DFT results

Formula, Symmetry, Theory, Remark, Result, experiment
KRa2Ni2F9, "R3m, no. 160", r2SCAN+U, -, energy above hull 12 meV/atom; density 6.22 g/cm³; formation energy with spin-orbit coupling -3.208 eV/atom, -
C2H6ClN5, "P212121, no. 19", r2SCAN+rVV10, -, energy above hull 370 meV/atom; cohesive energy 3.93 eV/atom; density 1.66 g/cm³, -
SrCd4O5, "I4/m, no. 87", r2SCAN meta-GGA, -, energy above hull 6 meV/atom; cohesive energy 3.63 eV/atom; density 7.44 g/cm³, -
zirconium disulphide (ZrS2), "R-3m, no. 166", r2SCAN+rVV10, -, energy above hull 8 meV/atom; cohesive energy 5.83 eV/atom; density 3.67 g/cm³, ZrS2 (P-3m1): cohesive energy 5.98 eV per atom (heats of formation); ZrS2 (phase not stated): density 3.87 g/cm³ (hexagonal)
NpSe2BrCl, "P-1, no. 2", r2SCAN+rVV10, -, energy above hull 64 meV/atom; cohesive energy 4.09 eV/atom; density 5.68 g/cm³; formation energy with spin-orbit coupling -1.448 eV/atom, -
Ba5Pb2I2, "Cmce, no. 64", r2SCAN+rVV10, -, energy above hull 36 meV/atom; cohesive energy 3.41 eV/atom; density 5.43 g/cm³; formation energy with spin-orbit coupling -1.175 eV/atom, -
Fr2ZnPb, Cmcm, r2SCAN meta-GGA, -, energy above hull 2 meV/atom; density 6.30 g/cm³; formation energy with spin-orbit coupling -0.196 eV/atom, -
LiVCl2F4, "I4/mmm, no. 139", r2SCAN+rVV10, -, energy above hull 56 meV/atom; cohesive energy 4.10 eV/atom; density 2.52 g/cm³, -
AcP5, "P21/m, no. 11", r2SCAN meta-GGA, -, energy above hull 0.0 meV/atom; cohesive energy 4.10 eV/atom; density 4.49 g/cm³; formation energy with spin-orbit coupling -0.688 eV/atom, -
Tl2LaPmS4, "P2/m, no. 10", r2SCAN+rVV10, 4f levels left out, energy above hull 7 meV/atom; density 6.08 g/cm³; formation energy with spin-orbit coupling -1.680 eV/atom, -
YNb2O5N, "P1, no. 1", r2SCAN meta-GGA, -, energy above hull 73 meV/atom; cohesive energy 6.90 eV/atom; density 5.53 g/cm³, -
NaScSnCl6, "P-31c, no. 163", r2SCAN+rVV10, -, energy above hull 29 meV/atom; cohesive energy 3.83 eV/atom; density 2.84 g/cm³; formation energy with spin-orbit coupling -1.969 eV/atom, -
NaCu4O(PO4)2Cl, "P21/c, no. 14", r2SCAN meta-GGA, -, energy above hull 0.0 meV/atom; cohesive energy 4.57 eV/atom; density 4.11 g/cm³, -
sodium metatantalate (NaTaO3), "Cmcm, no. 63", r2SCAN meta-GGA, -, energy above hull 0.0 meV/atom; cohesive energy 6.41 eV/atom; density 7.11 g/cm³; formation energy with spin-orbit coupling -2.893 eV/atom, "NaTaO3 (Pnma): density 7.127 g/cm³ (single crystal); NaTaO3 (orthorhombic perovskite, Pnma): formation enthalpy -1378 kJ/mol (powder, 298 K, oxide melt solution calorimetry with thermochemical cycle)"
C19H17NaO19Zn3, "P1, no. 1", r2SCAN+rVV10, -, energy above hull 118 meV/atom; cohesive energy 5.03 eV/atom; density 2.22 g/cm³, -
Zn2MoO4(SeO3), "P21, no. 4", r2SCAN meta-GGA, -, energy above hull 0.0 meV/atom; cohesive energy 4.44 eV/atom; density 4.53 g/cm³, "density 4.545 g/cm³ (monoclinic, X-ray density)"
CaRhF5, "C2/c, no. 15", r2SCAN meta-GGA, -, energy above hull 33 meV/atom; cohesive energy 4.52 eV/atom; density 3.82 g/cm³, -
C9H10O2, "P21, no. 4", r2SCAN+rVV10, -, energy above hull 134 meV/atom; cohesive energy 4.95 eV/atom; density 1.35 g/cm³, -
C12H12N2OS, P21, r2SCAN+rVV10, -, energy above hull 183 meV/atom; cohesive energy 4.96 eV/atom; density 1.45 g/cm³, -
Cs3PrDy2S6, C2/m, r2SCAN+rVV10, 4f levels left out, energy above hull 7 meV/atom; density 4.96 g/cm³, -
NaMnVSe3, "P21/m, no. 11", r2SCAN meta-GGA, -, energy above hull 36 meV/atom; cohesive energy 3.81 eV/atom; density 4.52 g/cm³, -
Li3GdP2, "P-3m1, no. 164", r2SCAN meta-GGA, -, energy above hull 0.0 meV/atom; cohesive energy 3.72 eV/atom; density 4.05 g/cm³, -
Tl3Nd2DySe6, C2/m, r2SCAN+rVV10, 4f levels left out, energy above hull 2 meV/atom; density 7.16 g/cm³; formation energy with spin-orbit coupling -1.556 eV/atom, -
Rb2K2RhO4, "C2/m, no. 12", r2SCAN meta-GGA, -, energy above hull 0.0 meV/atom; cohesive energy 3.52 eV/atom; density 3.84 g/cm³, -